| Crystal | Space group | Case | Method | Remark | Result | experiment |
|---|---|---|---|---|---|---|
| Rh6MnTi | P4/mmm, No. 123 | - | r²SCAN | - | volume 13.9 Å³ per atom | - |
| PtFeTi2Sb2 | I-42d, No. 122 | - | r²SCAN | - | strongest Raman line 201 cm-1; strongest Raman line percent of area 15; strongest Raman line efficiency 2800 ×10⁻⁹ per cm per sr; total Raman efficiency 18000 ×10⁻⁹ per cm per sr; mean electronic permittivity 19.27 | - |
| C16H20AuN4NaO4S6 | P-1, No. 2 | - | r2SCAN+rVV10 | - | distance to the next valence band 0.35 eV | - |
| ZrHf2YN4 | Imma, No. 74 | - | r²SCAN | - | formation energy -1.93 eV per atom | - |
| Bi2Te3 | P-3c1, No. 165 | - | optB86b-vdW | - | calculated band gap 0.61 eV | Bi2Te3 (phase not stated): band gap 0.15 eV (approximate value) |
| Al4Ga3As7 | I-4m2, No. 119 | - | HSE | - | calculated band gap 2.01 eV | - |
| Ca3B2N4 | Cmce, No. 64 | - | r2SCAN shifted to the HSE06 gap | - | onset of direct absorption at 1 per μm 4.46 eV; calculated onset above band gap 0.81 eV; onset of direct absorption at 10 per μm 4.98 eV; direct absorption at 589 nm 0.00 per μm; efficiency of an ideal solar cell 0.5 μm thick by direct absorption 0.0 % | - |
| MnO | P63mc, No. 186 | fixed CdO cell | r²SCAN | - | lowest optical phonon at the zone centre (negative if imaginary) 71.52 cm⁻¹ | - |
| Li4MnO6 | R3c, No. 161 | - | HSE | - | largest atomic moment 4.18 μB; magnetisation 0.00 T; lead of parallel spins over the best other order -20 meV per magnetic atom | - |
| KCuPu2Te4 | Cmcm | - | r2SCAN+rVV10 shifted to the HSE06 gap | - | refractive index at 589 nm (along a) 2.89; refractive index at 589 nm (along b) 3.05; refractive index at 589 nm (along c) 2.98 | - |
| arsenopyrite-type FeAsSe(010) surface | - | treated as non-magnetic | r²SCAN | - | surface energy 1.14 J/m² | - |
| TaGdO4 | P2/c, No. 13 | neutral Va_Ta, Ta-rich regime | r²SCAN | - | unrelaxed formation energy 19.03 eV; change of net moment 3 μB | - |
| Cmcm ZrSi2(010) on Ama2 Sr2GeSe4(100) | - | - | r2SCAN+rVV10 with HSE06 band edges | this method failed a lab check: a barrier's change between two metals on one substrate | electron barrier 0.60 eV; hole barrier 2.03 eV | - |
| α-Ta2SrO6 | - | - | an optimally tuned hybrid with spin-orbit coupling | - | calculated band gap 5.42 eV | band gap 4.4 eV (powder, diffuse-reflection absorption spectroscopy) |
| Sn2In2Au5 | P-3m1, No. 164 | 2 GPa | optPBE-vdW | - | calculated band gap 0.00 eV | - |
| CeCaF6 | Fm-3m, No. 225 | - | r²SCAN | - | energy above hull 49 meV/atom; cohesive energy 5.45 eV/atom; density 2.83 g/cm³ | CeCaF6 (hexagonal): density 5 g/cm³ (experimental density) |
| Cu4NiMg5 | P4/mmm, No. 123 | - | r²SCAN | - | width of hyperbolic range 0.00 eV; mean interband ε2 from 800 to 2500 nm 25 | - |
| rock-salt BaS | Fm-3m | S vacancy | DD-RSH-CAM | further charges may be stable | transition level above valence band (+2/+1) 2.37 eV; transition level below conduction band (+2/+1) 1.52 eV; transition level above valence band (+1/0) 3.55 eV; transition level below conduction band (+1/0) 0.34 eV | - |
| tetragonal MnFeAs | P4/nmm | (110) surface, ending in Fe over MnAs | r²SCAN | - | work function 4.04 eV | - |
| ZrOS | P213, No. 198 | free carriers (electrons) | r2SCAN+SOC | - | Seebeck coefficient at 300 K (doping 1e+18 per cm³) -651 μV/K; Seebeck coefficient at 300 K (doping 1e+19 per cm³) -453 μV/K; Seebeck coefficient at 300 K (doping 1e+20 per cm³) -263 μV/K; Seebeck coefficient at 300 K (doping 1e+21 per cm³) -100 μV/K | - |
| F-43m GaAs(110) on F-43m SiGe(110), fit 2 | - | - | HSE | this method missed its lab check | valence offset (film less substrate) -0.34 eV; conduction offset (film less substrate) -0.03 eV | - |
| Ga2Co4Ca3 | C2/m, No. 12 | - | r²SCAN | - | states at the Fermi level per eV per atom of its element (Ca 3d) 0.15; states at the Fermi level per eV per atom of its element (Co 3d) 0.36; states at the Fermi level per eV per atom of its element (Ga 4s) 0.023; states at the Fermi level per eV per atom of its element (Ga 4p) 0.42 | - |
| Cs2CaYbP2 | P-4m2 | - | r2SCAN+rVV10 | - | interband ε2 (0.5 eV) 0.50; interband ε2 (0.75 eV) 1.9; interband ε2 (1 eV) 3.5; interband ε2 (1.25 eV) 2.4; interband ε2 (1.5 eV) 1.4; interband ε2 (2 eV) 0.60 | - |
| YRh2B2C | I4/mmm | - | r²SCAN | - | quadrupole coupling size (B) 1.44 MHz; highest NQR line (B) 0.722 MHz; field gradient Vzz (C) -2.78 ×10²¹ V/m²; field gradient's asymmetry (C) 0.00 | - |